monoclinic Mo₂SSe₂Te₅W₂ in Pm, monoclinic / r2SCAN+rVV10 / direction-averaged hole mass mh (harmonic mean) 1.308 m_e / highest Γ-point phonon frequency of the simulation cell 366.9 1/cm / enthalpy of mixing ΔH_mix from the R3m end members WMoS₃Se and WMoTe₃Se 4.479 meV per atom
SrCuV2O7 in Pnma, (100) surface, ending in Sr over 2 O, from the bulk band edges / HSE06 hybrid DFT / surface EA 2.4 eV
orthorhombic CaCsO₉P₃ in Pnma, orthorhombic / r2SCAN meta-GGA / K/μ 1.70 / longitudinal sound velocity 4.75 km/s / transverse wave speed cT 2.72 km/s / Debye-averaged speed of sound 3.03 km/s / Debye temperature TD 349 K / glass limit of κ_lat 0.85 W m⁻¹ K⁻¹
rhombohedral Cd₃NpO₆ in R3̄, rhombohedral / r2SCAN meta-GGA / calculated smallest direct gap 2.18 eV / calculated band gap with SOC 1.80 eV
rhombohedral CrP₂Se₆ in R3, rhombohedral, -3% (0001) biaxial strain / PBEsol+DMFT / largest long-lived d-shell local moment in the paramagnetic state 3.052 μB / largest instantaneous d-shell magnetic moment 3.321 μB
Sc2Se in P-3m1 / r2SCAN meta-GGA / calculated band-gap energy 0.0 eV
SmPS in Pnma / r2SCAN meta-GGA / conduction-band density-of-states effective mass 0.33 m_e / electron effective density of states (Nc) at 300 K 4.8e+18 cm^-3 / energy separation to the next conduction band 0.35 eV / mh* 1.9 m_e / density-of-states mass md* for holes 2.7 m_e / Nv at 300 K 1.1e+20 cm^-3
tetragonal dimagnesium silicate (Mg₂SiO₄) in I4̄2d, tetragonal / r2SCAN meta-GGA / volume per atom 11 A^3/atom [measured: Mg2SiO4 (Pnma): volume 10.37 Å³/atom (295 K, diffraction)]
AgInS2 in R-3m, holes / r2SCAN+SOC (remark: The undoped crystal's own electrons and holes change the coefficient by 10 μV/K or more up to 10¹⁹ per cm³ at 600 K and up to 10²⁰ at 900 K, and the second set's often at heavier doping and lower temperature too. Those values, of which some even have their sign reversed, hang on the gap, and on giving electrons and holes the same relaxation time. r2SCAN usually makes a gap too narrow. HSE06 gives these bands a gap of 0.90 eV) / maximum power factor divided by relaxation time at 300 K 62 ×10¹⁰ W/(m K² s) / maximum power factor divided by relaxation time at 600 K 130 ×10¹⁰ W/(m K² s) / maximum power factor divided by relaxation time at 900 K 200 ×10¹⁰ W/(m K² s)
trigonal Co₂Fe₃Ti₄ in P3̄m1, trigonal / r2SCAN meta-GGA / mean Bader charge on titanium atoms 1.24 e / mean Bader charge on iron atoms -0.87 e / mean Bader charge on cobalt atoms -1.18 e
tetragonal Au₂GaInSe₄ in I4̄, tetragonal / r2SCAN+rVV10 / percentage of solar radiation absorbed by an opaque slab 68 % / visible transmittance T_vis at a film thickness of 10 nm 49 % / spectral extent of optical hyperbolicity 0.00 eV / average interband contribution to Im(ε) in the 800–2500 nm range 4.4
trigonal AlB₂Na₃O₆ in P3̄m1, trigonal / HSE06 hybrid DFT / calculated smallest direct gap 4.62 eV / calculated band gap with SOC 4.62 eV
NbMo11Al4 in Amm2 / mTASK / density of electronic states g(E) within roughly 0.4 eV on either side of the Fermi level 0.359 states/eV per atom
monoclinic Ag₃CsSe₂ in C2/m, monoclinic / HSE06+SOC / intrinsic electron or hole concentration at 600 K 3.8e+15 cm^-3 / intrinsic electron or hole concentration at 900 K 1.6e+17 cm^-3
trigonal BaF₆Mn₂ in P3̄1m, trigonal / DFT (PBEsol) (remark: without LO-TO splitting) / ω_max(Γ) 408 1/cm
SnNb2O6 in C2/c / an optimally tuned hybrid (PBE-based, with a spin-orbit correction) / calculated direct–fundamental bandgap difference (optimally tuned hybrid functional) 0.14 eV
hexagonal BFe₆Ga₂ in P6̄2m, hexagonal / r2SCAN meta-GGA / rigidity modulus 78 GPa / elastic modulus 202 GPa
PbY2Br2 in R-3m / r2SCAN+rVV10 / effective mass of conduction electrons within the a–b plane 0.26 m_e / effective electron mass in the c direction 3.3 m_e
Sr2AuN in Cmcm / r2SCAN meta-GGA / dω/dP of the highest-frequency phonon 8.2 cm-1/GPa / mode Grüneisen parameter γ of the highest optical phonon 1.03 / minimum mode Grüneisen parameter for frequencies at or above 50 cm-1 -0.1 / bulk modulus 52 GPa
C17H17NO2S in P-1 / r2SCAN+rVV10 / N 2p electron count per atom (filled states) 3.4 / mean energy of the filled nitrogen 2p states measured from the valence band edge -5.61 eV / S 3p electron count per atom (filled states) 1.5 / mean energy of the filled sulfur 3p states measured from the valence band edge -7.51 eV
TlLuMnSe3 in Cmcm / r2SCAN+rVV10 / mean Bader charge on thallium atoms 0.62 e / mean Bader charge on lutetium atoms 1.89 e / mean Bader charge on manganese atoms 1.01 e / mean Bader charge on selenium atoms -1.17 e
orthorhombic CaZn₂ in Imma, orthorhombic / r2SCAN meta-GGA / rigidity modulus 27.0 GPa / elastic modulus 68.8 GPa / Poisson's ratio 0.27 / calculated density 4.59 g cm⁻³ / bulk modulus 50.0 GPa / universal anisotropic index 0.61
orthorhombic lanthanum trifluoride (LaF₃) in Pmmn, orthorhombic, holes / r2SCAN+SOC / maximum power factor divided by relaxation time at 300 K 12 ×10¹⁰ W/(m K² s) / maximum power factor divided by relaxation time at 600 K 27 ×10¹⁰ W/(m K² s) / maximum power factor divided by relaxation time at 900 K 34 ×10¹⁰ W/(m K² s)
ZrSSe/PtTe₂ bilayer / r2SCAN+rVV10 with HSE06 band edges (remark: unreliable, as it has next to no gap; this method failed a lab check: barrier for holes) / valence band offset (PtTe₂ relative to ZrSSe) 1.403 eV